{"compound": "Ag5Au2In", "space_group": "Pbam", "method": "DFT (r2SCAN)", "imaginary part of the interband dielectric function at 3 eV": 3.1, "imaginary part of the interband dielectric function at 5 eV": 3.8}
{"compound": "CuTi6N4", "space_group": "Cmcm", "method": "DFT (r2SCAN)", "R(450 nm) [%]": 49, "R(550 nm) [%]": 50, "R(633 nm) [%]": 55, "R(650 nm) [%]": 56}
{"compound": "Cu6AuAl2", "space_group": "P-1", "method": "DFT (r2SCAN)", "real relative permittivity (n² − k²) at 633 nm": -12, "imaginary permittivity ε″ at 633 nm": 4.5}
{"compound": "SnNb2O6", "space_group": "R3", "method": "DFT (r2SCAN)", "volume per atom [Å³/atom]": 14, "lab value": "SnNb2O6 (C2/c): volume = 12.87 Å³/atom (diffraction)"}
{"compound": "Dy(SeO3)Cl", "space_group": "Pnma", "system": "at 300 K", "method": "DFT (r2SCAN)", "a-axis lattice thermal conductivity of a single 100 nm grain [W/m·K]": 0.89, "intragranular κ_lat along the b axis (grain size 100 nm) [W/m·K]": 2.8, "κL along c in a single 100 nm grain [W/m·K]": 1.5}
{"compound": "Mo (110)/Y2O3 (110) interface", "method": "r2SCAN+rVV10", "equilibrium interfacial distance d0 [Å]": 2.31}
{"compound": "MgAg3Sn2", "space_group": "Cmcm", "method": "DFT (r2SCAN)", "real relative permittivity (n² − k²) at 633 nm": -21, "imaginary permittivity ε″ at 633 nm": 22}
{"compound": "cubic Y2O3", "system": "hafnium–hafnium defect pair (HfY–HfY)", "method": "DFT (r2SCAN)", "remark": "at or just beyond a band edge in HSE06", "(-/2-) level relative to the valence band maximum [eV]": 4.97}
{"compound": "CaNi2RhGa4", "space_group": "R-3m", "method": "DFT (r2SCAN)", "number of 4p electrons per gallium atom in filled states": 2.4, "gallium 4p band centre (filled states only, Fermi level at zero) [eV]": -3.45}
{"compound": "WO3", "space_group": "P-42_1m", "system": "sulfur dopant on an oxygen site (SO), site 4e at 0.24 0.74 0.51", "method": "hybrid DFT (HSE06)", "remark": "further charges may be stable; The perfect crystal gains by a distortion that a defect or a carrier set off in another calculation, so it is probably unstable at 0 K, and these numbers are for the undistorted form", "(4+/0) level relative to the valence band maximum [eV]": 2.17, "(4+/0) level's depth below the conduction band minimum [eV]": 0.31}
{"compound": "LaAgOTe", "space_group": "P4/nmm", "method": "r2SCAN with HSE06 band edges", "p-type doping limit above the VBM [eV]": -0.72, "depth of the n-type pinning level below EC [eV]": 1.58}
{"compound": "Au2Sb", "space_group": "Cmcm", "method": "DFT (r2SCAN)", "Vzz(Sb) [×10²¹ V/m²]": -10.8, "η of the EFG at Sb": 0.02, "Sb NQCC (absolute value) [MHz]": 141, "frequency of the uppermost Sb NQR line [MHz]": 42.4}
{"compound": "GaP", "system": "oxygen–oxygen defect pair (OP–OP)", "method": "hybrid DFT (HSE06)", "binding energy (positive = bound) for p-type limit, EF = Ev [eV]": 0.00, "binding energy (positive = bound) for n-type limit, EF = Ec [eV]": 0.26}
{"compound": "Ag2PbBeS4 (114) surface", "space_group": "I-4", "method": "r2SCAN+rVV10", "remark": "may be polar", "surface formation energy [J m⁻²]": 0.6}
{"compound": "sapphire (Al2O3)", "system": "tungsten dopant on an aluminum site (WAl)", "method": "hybrid DFT (HSE06)", "emission FWHM at room temperature for hole capture in charge state 0 [eV]": 0.77}
{"compound": "Ti2VMo2", "space_group": "R-3m", "method": "DFT (r2SCAN)", "lattice parameter a [Å]": 4.425, "unit cell dimension c [Å]": 13.61, "mass per unit volume [g/cm³]": 7.306, "avg. NN distance rNN [Å]": 2.649, "smallest first-neighbour distance of vanadium [Å]": 2.733, "distance from vanadium to the furthest atom in its first coordination sphere [Å]": 3.074}
{"compound": "Cs4ZrTe4", "space_group": "P42/nmc", "method": "r2SCAN+rVV10", "average Bader volume of Cs [Å^3]": 43.6, "average Bader volume of Zr [Å^3]": 17.2, "average Bader volume of Te [Å^3]": 62.6}
{"compound": "NaCl-type TmBi", "method": "r2SCAN+rVV10", "thulium phonon band centre [cm-1]": 92, "bismuth phonon band centre [cm-1]": 90}
{"compound": "SrScSb", "space_group": "P4/nmm", "method": "r2SCAN+rVV10", "R(450 nm) [%]": 30, "R(550 nm) [%]": 29, "R(633 nm) [%]": 25, "R(650 nm) [%]": 26}
{"compound": "LiClO4·3H2O", "space_group": "P63mc", "method": "r2SCAN+rVV10", "average Bader volume of Li [Å^3]": 2.9, "average Bader volume of H [Å^3]": 2.0, "average Bader volume of Cl [Å^3]": 5.5, "average Bader volume of O [Å^3]": 15.7}
{"compound": "MnP4O11", "space_group": "P21/c", "method": "r2SCAN+U", "maximum phonon wavenumber [cm-1]": 1407, "highest LO phonon frequency at Γ [cm-1]": 1400, "arithmetic mean of the phonon frequencies [cm-1]": 534, "TD derived from the average phonon frequency [K]": 1025, "largest gap in the phonon spectrum [cm-1]": 128, "E_ZPE [meV per atom]": 99.4}
{"compound": "Ni9In2Ga", "space_group": "P4/mmm", "method": "DFT (r2SCAN)", "d(log moment)/d(log volume)": 1.25, "bulk modulus B [GPa]": 181}
{"compound": "wurtz-stannite Ag2CdSiS4", "method": "DFT (r2SCAN)", "silver phonon band centre [cm-1]": 68, "cadmium phonon band centre [cm-1]": 92, "silicon phonon band centre [cm-1]": 382, "sulfur phonon band centre [cm-1]": 259}
{"compound": "Sr2Au3Ga5", "space_group": "Ibam", "method": "DFT (r2SCAN)", "Vzz(Sr) [×10²¹ V/m²]": 2.65, "η of the EFG at Sr": 0.25, "Sr NQCC (absolute value) [MHz]": 19.6, "frequency of the uppermost Sr NQR line [MHz]": 3.25}